DFT results

Experimentally, BP (cubic, F-43m) at ambient pressure has a = 4.54 Å. Experimentally, BP (sphalerite, F-43m) at ambient pressure has a density of 2.9 g/cm³ (low-temperature form). With PBEsol, we obtain for zinc-blende BP in F-43m (at 5 GPa) a unit-cell edge length a of 4.476 angstrom, a mass per unit volume of 3.095 g/cm3, an average nearest-neighbor distance of 1.938 angstrom, a shortest P–X distance (X in the first shell) of 1.938 angstrom, a maximum distance from P to its first-shell neighbors of 1.938 angstrom and a relative volume variation of -2.757 %.
When SiC (P63mc) is measured, a = 3.08 Å (2H, approximate value) and the density is 3.2 g/cm³ (2H wurtzite, single crystal, X-ray density, X-ray diffraction). Calculations on 2H-SiC with PBEsol yield a unit-cell edge length a of 3.078 angstrom, a c-axis lattice parameter of 5.051 angstrom, a mass per unit volume of 3.214 g/cm3, an average nearest-neighbor distance of 1.884 angstrom, a shortest C–X distance (X in the first shell) of 1.884 angstrom and a maximum distance from C to its first-shell neighbors of 1.898 angstrom.
In experiments on Pd (Fm-3m), a = 3.89 Å (cubic) and the density is 12.02 g/cm³ (at STP). Calculations on Pd in Fm-3m with PBEsol yield a unit-cell edge length a of 3.876 angstrom, a mass per unit volume of 12.14 g/cm3, an average nearest-neighbor distance of 2.741 angstrom, a shortest Pd–X distance (X in the first shell) of 2.741 angstrom and a maximum distance from Pd to its first-shell neighbors of 2.741 angstrom.
With PBE+D3(BJ), we obtain for hexagonal MoSSe in #187 a unit-cell edge length a of 3.210 angstrom and a c-axis lattice parameter of 12.40 angstrom.
In the lab, unstrained CuSn (NiAs type, P63/mmc) shows a = 4.198, c = 5.096 Å (298 K). Calculations on NiAs-type CuSn (ε_[0001] = -2%, uniaxial) with PBEsol yield a unit-cell edge length a of 4.139 angstrom, a c-axis lattice parameter of 4.881 angstrom, a mass per unit volume of 8.359 g/cm3, an average nearest-neighbor distance of 2.562 angstrom, a shortest Sn–X distance (X in the first shell) of 2.683 angstrom and a maximum distance from Sn to its first-shell neighbors of 2.683 angstrom.
Measurements on CoNaO2 (R-3m) find a = 2.889, c = 15.609 Å (O3 three-layer trigonal, single crystal, hexagonal setting, single-crystal diffraction). Calculations on O3-CoNaO2 in #166 with PBEsol yield a unit-cell edge length a of 2.890 angstrom, a c-axis lattice parameter of 15.38 angstrom, a mass per unit volume of 5.100 g/cm3, an average nearest-neighbor distance of 2.023 angstrom, a shortest Co–X distance (X in the first shell) of 1.925 angstrom and a maximum distance from Co to its first-shell neighbors of 1.925 angstrom.